{"formula": "C26H12F2N2O4", "sg": "#14", "case": "at 2 GPa", "measured": "C26H12F2N2O4 (P21/c) at ambient pressure: volume = 10.64 Å³/atom (295 K, diffraction)", "xc": "r2SCAN+D3(BJ)", "mean atomic volume [Å³ per atom]": 9.0}
{"formula": "chalcopyrite AlCuTe2", "xc": "LDA", "mean atomic volume [Å³ per atom]": 26.0}